Li2BaPa2O7 (I4/mmm); DFT (r2SCAN); per-atom electron population of the occupied Ba(5p) states: 5.9; VBM-referenced center of mass of the occupied Ba 5p partial DOS: -11.15 eV; per-atom electron population of the occupied Pa(6d) states: 1.7; VBM-referenced center of mass of the occupied Pa 6d partial DOS: -3.05 eV; per-atom electron population of the occupied Pa(5f) states: 1.5; VBM-referenced center of mass of the occupied Pa 5f partial DOS: -1.77 eV
Mn2RuSn (I-4m2); DFT (r2SCAN); average volume per atom: 15.4 Å³ per atom
Sc2P3N7 (P-421m, #113); DFT (r2SCAN); bulk modulus K: 196 GPa
BaSnN2 (I-42d); DFT (r2SCAN); conduction-band effective mass: 0.32 mₑ
Ca2ZnNAs (P21/m, #11); DFT (PBEsol); conduction-band effective mass: 0.68 mₑ
Zn2V3O8 (P63mc, #186); r²SCAN+U; total magnetic moment per atom: 0.23 Bohr magnetons per atom
chromium (Fm-3m, #225); DFT (LDA); calculated bandgap: 0.00 eV; vs measured: Cr (Im-3m): band gap 0 eV (a metal, no gap)
BaRh2Al5 (Immm, #71); DFT (r2SCAN); ρ × λ (worst axis): 21.5 ×10⁻¹⁶ Ω m²
BiZnO3 (R3, #146); hybrid DFT (HSE06); calculated bandgap: 1.47 eV
Zn5Se2Te3 (R3m, #160); DFT (r2SCAN); calculated minimum direct energy gap: 1.070 eV
Ta2NbFe9 (R-3m, #166); DFT (r2SCAN); net magnetization: 1.31 T; Fermi-level spin polarization: -25 %
CeNi2Sn2 (P4/nmm, #129), (103) surface; DFT (r2SCAN); surface energy γ: 1.17 J m⁻²
La3RhSi2 (Pnma, #62); DFT (r2SCAN); D(E_F): 0.22 per eV per atom
Mg3CuGa2Al3 (P-62m, #189); DFT (PBEsol); lowest zone-center optical phonon frequency (negative if imaginary): 122.2 1/cm; basal-plane ρ_e-ph at 300 K: 11.41 μΩ·cm; phonon-limited resistivity along the c axis at 300 K: 7.671 μΩ·cm; electron-phonon coupling parameter: 0.350; electron mean free path at 300 K: 13.33 nm
Sc2Mg2PdPt2Zn (P-4m2, #115); DFT (r2SCAN); density of states at the Fermi energy including spin-orbit interaction: 0.49 per eV per atom
Nb2VSi2 (P4/mbm, #127); DFT (r2SCAN); basal-plane ρ_e-ph at 300 K: 39.09 μΩ·cm; phonon-limited resistivity along the c axis at 300 K: 84.94 μΩ·cm; electron-phonon coupling parameter: 0.514; electron mean free path at 300 K: 3.213 nm
TiV6Al2 (C2/m, #12); DFT (r2SCAN); formation energy per atom: -0.17 eV atom⁻¹
SrYBS4 (P21/m); DFT (r2SCAN); average QTAIM atomic volume of Sr: 18.8 Å³; average QTAIM atomic volume of Y: 14.4 Å³; average QTAIM atomic volume of B: 3.7 Å³; average QTAIM atomic volume of S: 27.5 Å³
Nb2RuB2 (P4/mnc, #128); DFT (r2SCAN); rms atomic displacement of niobium per Cartesian direction at 0 K: 0.031 Å; rms atomic displacement of ruthenium per Cartesian direction at 0 K: 0.031 Å; rms atomic displacement of boron per Cartesian direction at 0 K: 0.056 Å
CuAuF4 (I4/mcm, #140); DFT (r2SCAN); calculated bandgap: 0.00 eV
Cd2Sn2SbAs3 (C2), electrons; HSE06+SOC; thermopower S with 1e+18 carriers/cm³ at 600 K: -120 uV/K; thermopower S with 1e+19 carriers/cm³ at 600 K: -66 uV/K
BaGa2I8 (C2/m, #12); r²SCAN+rVV10; b-axis hole effective mass: 0.88 mₑ; effective mass of holes at 2° to the c-axis: 2.2 mₑ; effective hole mass along a direction tilted 2° from the normal to the b–c plane: 4.8 mₑ
MnAu4Mg3 (I4/mmm, #139); DFT (r2SCAN); N(E) within ~0.2 eV of E_F: 0.291 states/eV per atom; spin polarization near the Fermi level: -6.22 %; maximum spin magnetic moment on a single atom: 4.141 μ_B
In2GaAl2P5 (I-4m2, #119), +0.75% shear strain between [110] and [001]; DFT (PBEsol); lowest zone-center optical phonon frequency (negative if imaginary): 58.21 1/cm; direction-averaged optical dielectric constant: 9.818; directionally averaged long-wavelength refractive index: 3.133
K2BaCdBiSb (Pmc21, #26); r²SCAN+rVV10 shifted to the HSE06 gap; long-wavelength refractive index: 3.34; ion-clamped dielectric constant: 11.2; optical constant n at 589 nm: 3.90; long-wavelength birefringence: 0.318; 589 nm birefringence: 0.509; direct-transition absorption onset at α = 1 × 10⁴ cm⁻¹: 0.53 eV
kyanite-type Al2GeO5, nitrogen at the oxygen position (NO), site 2i at 0.25 0.51 0.73, in the growth that favours it most; r²SCAN with HSE06 band edges (remark: further charges may be stable); energy of formation for net charge 0 with the electron chemical potential at the VBM: 2.96 eV; energy of formation for net charge -1 with the electron chemical potential at the VBM: 6.07 eV
Cu2Ga2O5 (P-1); DFT (r2SCAN); maximum local magnetic moment: 0.60 μ_B; net magnetization: 0.00 T; magnetic energy difference ΔE = E_other − E_FM (lowest-energy other order): -44 meV per magnetic atom
HfNb3Mo2 (P4/mmm, #123); DFT (r2SCAN); calculated bandgap: 0.00 eV
ScMgZn6 (Amm2); DFT (r2SCAN); CIE 1976 lightness: 86; CIELAB a* (+ red, − green): 0.00; b* value: 3; CIELAB chroma C*: 3
La5GaSe8 (I-4, #82); r²SCAN+SOC; σ/τ (undoped, 900 K): 0.0015 ×10¹⁸ per Ω m s
Ba2TlNbO6 (I4/m, #87); DFT (PBEsol); calculated minimum direct energy gap: 2.270 eV
BiCu2F6 (C2/m, #12); DFT (r2SCAN); Cu magnetic moment: 0.43 μ_B